Calculated properties

| Crystal | Space group | Case | Method | Remark | Result | measured |
|---|---|---|---|---|---|---|
| MgBe2P2 (magnesium beryllium phosphide) | P-3m1, #164 | - | r2SCAN meta-GGA | - | formation energy -0.57 eV per atom | - |
| Rb2BeMnF6 | Fm-3m | - | r2SCAN meta-GGA | - | density 4.57 g/cm³; energy above competing phases 159 meV/atom; cohesive energy 4.41 eV/atom | - |
| TaVAl6 intermetallic | Cmmm, #65 | - | DFT (PBEsol) | - | formation energy -0.30 eV per atom | - |
| K3SrSn intermetallic | Cmcm, #63 | - | r²SCAN+rVV10 | - | density 1.86 g/cm³; cohesive energy 1.91 eV/atom | - |
| TiIrSn intermetallic | F-43m, #216 | - | r2SCAN meta-GGA | - | density 10.14 g/cm³; cohesive energy 5.69 eV/atom; states at Fermi level 0.86 per eV per atom | - |
| CdCoTc2O6 (cadmium cobalt technetium oxide) | Pmc21, #26 | - | r²SCAN+U | - | density 7.05 g/cm³; energy above competing phases 48 meV/atom | - |
| Ga2PBi | I-42d, #122 | - | HSE06 hybrid DFT | - | computed band gap 0.54 eV | - |
| zinc-blende SiGe | F-43m | - | r²SCAN+SOC | - | computed band gap 0.72 eV | Si0.5Ge0.5 (alloy, amorphous): optical gap = 1.45 eV (film, hydrogenated a-Si,Ge:H, about 50 at.% Ge, glow discharge, Tauc plot) |
| cubic rhenium trioxide | - | [110] axis strained uniaxially by -1.5% | DFT (PBEsol) | - | lowest optical phonon at the zone centre (negative if imaginary) 364.2 cm⁻¹; electron-phonon coupling constant λ 0.185; electrons' mean free path at 300 K 28.34 nm | - |
| Er3GaS6 (erbium gallium sulfide) | Cmc21, #36 | - | HSE06 hybrid DFT | 4f levels left out | computed band gap 3.09 eV | band gap = 3.08 eV (powder, optical absorption edge) |
| BiTeIO6 | P21, #4 | - | r²SCAN+rVV10 | - | density 7.00 g/cm³; energy above competing phases 73 meV/atom; cohesive energy 3.53 eV/atom | - |
| octalithium stannate | R-3, #148 | - | HSE06@PBE | - | computed band gap 5.81 eV | - |
| Li2RhIn intermetallic | Pmmm, #47 | - | r²SCAN+rVV10 | - | computed band gap 0.00 eV | - |
| Pt2SeCl2 | I-4m2, #119 | - | HSE06 hybrid DFT | - | computed least direct gap 2.16 eV | - |
| hexagonal GaInO3 | P63/mmc, #194 | - | r2SCAN meta-GGA | - | magnetic moment 0.00 μB per atom | - |
| antiperovskite MgCNi3 | - | +2% isotropic strain within the (001) plane | DFT (PBEsol) | - | resistivity times mean free path, ρλ (along c) 11.75 10⁻¹⁶ Ω m²; energy relative to the unstrained cell 9.825 meV/atom; mean in-plane stress, positive in tension 7.119 GPa | - |
| CaK2SiO4 | I-4, #82 | - | r2SCAN meta-GGA | - | density 2.65 g/cm³; energy above competing phases 43 meV/atom; cohesive energy 5.15 eV/atom | - |
| dolomite CaMg(CO3)2 | R-3 | gap: HSE06, wavelength: 589, thickness: 500 | an independent-particle absorption spectrum with spin-orbit coupling (r²SCAN, with HSE06's shift) | - | computed height of the onset of absorption above the band gap with spin-orbit coupling 0.47 eV; refractive index at 589 nm with spin-orbit coupling 1.64; birefringence at 589 nm with spin-orbit coupling 0.177 | - |
| ordered CsBr2.25Cl0.75 | Pm, #6 | - | DD-r²SCANH with spin-orbit coupling | - | excess of the least direct gap over the band gap by DD-r2SCANH 0.05 eV | - |
| alpha-cadmium orthotellurate | - | - | r2SCAN meta-GGA | - | density 7.42 g/cm³; energy above competing phases 10 meV/atom; cohesive energy 3.56 eV/atom | - |
| AgAsI2F6 | P2/m | - | r2SCAN meta-GGA | - | volume 21.6 Å³ per atom | - |
| KNa2CuO2 (potassium sodium copper oxide) | I4mm, #107 | - | DFT (PBEsol) | - | electron effective mass 0.73 electron masses | - |
| Cs2ThF6 (cesium thorium fluoride) | C2/m, #12 | - | DFT (PBEsol) | - | density 5.35 g/cm³ | - |
| delafossite cuprous ferrite | R-3m, #166 | double counting: following, kelvin: 600 | PBEsol+DMFT at 600 K, paramagnetic | - | paramagnet's gap by DMFT 2.9 eV; paramagnet's largest lasting local moment along one axis by DMFT 4.7 μB; largest instantaneous local moment along one axis by DMFT 4.76 μB | CuFeO2 (delafossite, R-3m): band gap = 1.5 eV (indirect, approximate) |
| KCeZn4Ge4 | Cmmm | - | DFT (PBE) | - | density 5.95 g/cm³; energy above competing phases 41 meV/atom; cohesive energy 2.69 eV/atom; states at Fermi level 0.90 per eV per atom | - |
| Mg2Si | Fm-3m | +1% biaxial strain in the (110) plane | TPSS | doubtful: the gap is so narrow that the bands may be crossed or inverted | computed smallest direct gap 1.891 eV | unstrained Mg2Si (Fm-3m): smallest direct gap = 2.17 eV |
| rock-salt sodium chloride | Fm-3m, #225 | - | DFT-LDA | without LO-TO splitting | highest zone-center phonon 195 cm⁻¹ | NaCl (Fm-3m): highest zone-centre phonon = 164 cm⁻¹ (film, far-infrared transmission) |
| half-Heusler BiPdZr | - | - | r²SCAN, for the best-conducting or the mean polarisation | - | energy of the lowest plasmon for the best-conducting or the mean polarisation 13.08 eV | - |
| Sc5NiBi3 intermetallic | P63/mcm, #193 | - | r2SCAN meta-GGA | - | density 7.51 g/cm³; energy above competing phases 50 meV/atom; cohesive energy 4.16 eV/atom; states at Fermi level 0.78 per eV per atom | - |
| Rb3AgCl4 | Pm-3m | - | DFT-LDA | - | bulk modulus 28 GPa | - |
| BaCaTi2O6 (barium calcium titanium oxide) | Pmc21, #26 | - | r2SCAN meta-GGA | - | electronic permittivity 5.31; lowest optical vibration at Γ 49 cm⁻¹; highest vibration at Γ, with the longitudinal shift 832 cm⁻¹; mean frequency of the polar vibrations 74 cm⁻¹ | - |
| TiSnF6 (titanium tin fluoride) | R-3, #148 | - | r²SCAN+U | - | computed least direct gap 2.87 eV | - |